According to PBE+D3(BJ), Ge5SiN8 (R-3m) (-3% biaxial strain in the (0001) plane) has a calculated bandgap of 2.08 eV.
At the DFT-PBEsol level, Mg3SeTe2 (Imm2) (-1.5% uniaxial strain along [100]) shows a calculated bandgap of 1.98 eV.
At the PBE+SOC level, ZrHfCAs (P4/mmm) shows a calculated bandgap of 0.00 eV.
According to DFT-HSE06, BeLiB₂N₃ (Cmcm) has a calculated bandgap of 4.71 eV.
At the DFT-PBEsol level, L12 Pd₃Ti (Pm-3m) shows a calculated bandgap of 0.00 eV.
According to DFT-r2SCAN, PbLi₂GeS₄ (Cmmm) has a calculated bandgap of 0.00 eV. When PbLi2GeS4 (I-42m) is measured, the band gap is 2.41 eV.
At the DFT-HSE06 level, YCl (R-3m) shows a calculated bandgap of 0.00 eV.
At the DFT-HSE06 level, Ni₃BiO₆ (C2/m) shows a calculated bandgap of 0.26 eV.
At the DFT-HSE06 level, LiBC (P6₃/mmc) shows a calculated bandgap of 1.62 eV.
At the DFT-HSE06 level, RbClF₂ (R-3m) shows a calculated bandgap of 5.42 eV.
According to an optimally tuned hybrid, KB₂H₇ (P2₁2₁2₁) has a calculated bandgap of 10.71 eV.
According to HSE06@PBE, wurtzite GaN (P63mc) (at 12 GPa) has a calculated bandgap of 3.66 eV. Experiment gives GaN (wurtzite, P63mc) at ambient pressure a band gap of 3.42 eV (300 K).